DFT results

r²SCAN+U gives orthorhombic FePdPt2O6 (space group #65) a net moment of 0.00 μB per atom.

r²SCAN predicts that Y4GeAs2 (space group I-42d) has a log moment slope with log volume of 1.37 and a hydrostatic bulk modulus of 75.3 GPa.

r²SCAN gives orthorhombic BaSr3Sn2 (space group #26) (300 K) a lattice thermal conductivity within one 100 nm grain (a) of 0.70 W/(m K), a lattice thermal conductivity within one 100 nm grain (b) of 0.69 W/(m K) and a lattice thermal conductivity within one 100 nm grain (c) of 0.68 W/(m K).

r²SCAN predicts that tetragonal Mg6CuZn (space group #139) has a field gradient Vzz (Cu) of 0.71 ×10²¹ V/m², a field gradient's asymmetry (Cu) of 0.00, a quadrupole coupling size (Cu) of 3.78 MHz, a highest NQR line (Cu) of 1.89 MHz, a field gradient Vzz (Zn) of 0.97 ×10²¹ V/m² and a field gradient's asymmetry (Zn) of 0.00.

HSE06 predicts that La3Y2TaN6 (space group C2/m) has a computed band gap of 0.00 eV.

As measured, AsS (P21/c) has a volume of 24.96 Å³/atom (293 K, diffraction). r²SCAN+D3(BJ) gives cubic AsS (space group #225) a volume of 18.5 Å³ per atom.

HISS gives tetragonal Be4CdTe5 (space group #119) an elastic constant C13 of 40.92 GPa, an elastic constant C33 of 99.52 GPa, an elastic constant C44 of 41.69 GPa, a Poisson's ratio (Hill average) of 0.247, a longitudinal speed of sound in a polycrystal of 4.446 km/s and a transverse speed of sound in a polycrystal of 2.577 km/s.

r²SCAN+rVV10 gives the B13C2(0001)/MgMoN2(0001) interface a shortest distance across of 1.60 Å and an interface dipole of 2.66 eV.

PBEsol+DMFT gives tetragonal CaRuZn2 (space group #123) a largest lasting moment of a d shell in the paramagnet of 0.121 μB, a largest instantaneous moment of a d shell of 1.344 μB and a mass enhancement of the quasiparticles of 1.132.

HSE06 gives N on S's site in Cd3BeS4 (space group I-42m) a transition level above valence band (+2/+1) of 0.22 eV, a transition level below conduction band (+2/+1) of 2.48 eV, a transition level above valence band (+1/-1) of 1.01 eV and a transition level below conduction band (+1/-1) of 1.70 eV.

PBEsol predicts that cubic Ba2AlTaO6 (space group #225) (under 4 GPa) has a lowest optical phonon at the zone centre (negative if imaginary) of 140.2 cm⁻¹, a mean electronic relative permittivity of 4.729, a long-wavelength refractive index (mean over directions) of 2.175 and a birefringence (extraordinary less ordinary index) of 0.000.

r²SCAN+SOC predicts that Ga6N2P2SbAs (space group P1) (on the lattice of Al6N2P2SbAs) has a density of states within about 0.4 eV of the Fermi level of 0.044 states/eV per atom.